1. CsCN (space group Pmmn): r2SCAN meta-GGA calculated smallest direct gap 5.683 eV
2. ordered Ge0.125Si0.875C (space group F-43m): mBJ calculated smallest direct gap 2.363 eV
3. ScTe4 (space group P4/mcc), (100) facet, 12.6 Å film: HISS+SOC calculated smallest direct gap 1.182 eV
4. Bi2Ge3O9 (space group P63/m), -2.4% biaxial strain in the (11-20) plane: r2SCAN0 calculated smallest direct gap 5.486 eV
5. Pb2STe (space group Pmc21): vdW-DF3-opt2 (remark: doubtful: it relaxed to a cell whose proportions differ from the given one's by over 8%) calculated smallest direct gap 1.166 eV
6. CaNbVO6 (space group Cm), +1.5% shear strain between [010] and [100]: Hartree-Fock calculated smallest direct gap 12.55 eV
7. MgC2 (space group P4_2/mnm), +0.75% biaxial strain in the (110) plane: GW (G0W0 from r2SCAN) calculated smallest direct gap 5.074 eV
8. C6H2F4O2 (space group P2_1/c), at 0.5 GPa: r2SCANh calculated smallest direct gap 4.105 eV
9. AlGaO3 (space group C2/c), on the lattice of ScGaO3: r2SCANh calculated smallest direct gap 3.404 eV; vs measured: AlGaO3 (alloy, R-3c): band gap = 6.45 eV (film, XPS energy-loss onset)
10. ordered Mg0.25Zn0.75Se0.5Te0.5 (space group P3m1), at 4 GPa: HSE06 hybrid DFT calculated smallest direct gap 1.863 eV
11. Al4P2AsSb (space group Amm2): M06-2X calculated smallest direct gap 3.457 eV
12. NaCaP (space group F-43m): TASK calculated smallest direct gap 3.091 eV
13. CdZn5Se4Te2 (space group P31m), +1.6% biaxial strain in the (0001) plane, other dimensions held: PBEsol0 calculated smallest direct gap 2.239 eV
14. FrGaTe2 (space group P6_3/mmc): HSE12s calculated smallest direct gap 0.676 eV
15. Cs2PdTe2 (space group Immm): rMS-RPBEl calculated smallest direct gap 1.529 eV
16. GeSi2 (space group I4_1/amd): HSEsol calculated smallest direct gap 0.992 eV
17. ScAl3N4 (space group Amm2), -2.4% uniaxial strain along [010], other dimensions held: HSE06 hybrid DFT calculated smallest direct gap 4.457 eV
18. Ga2BAlN3As (space group Pm): DD-r2SCANH+SOC calculated smallest direct gap 1.346 eV
19. Ba2AlTaO6 (space group Fm-3m): HLE17 calculated smallest direct gap 3.742 eV
20. SrZrTeO6 (space group P312): DD-r2SCANH calculated smallest direct gap 6.059 eV
21. Au2HgSiS4 (space group I-42m): HISS+SOC calculated smallest direct gap 1.130 eV, hole mass (harmonic mean over directions) 0.381 m_e
22. CaBiAsO6 (space group P312), -1% biaxial strain in the (11-20) plane: DFT-LDA calculated smallest direct gap 1.867 eV
23. ordered BiSbS0.5Te2.5 (space group P2/m): sX-LDA calculated smallest direct gap 0.285 eV
24. ZrPtS4 (space group P2/m), +1% uniaxial strain along [001], other dimensions held: TPSSh calculated smallest direct gap 1.677 eV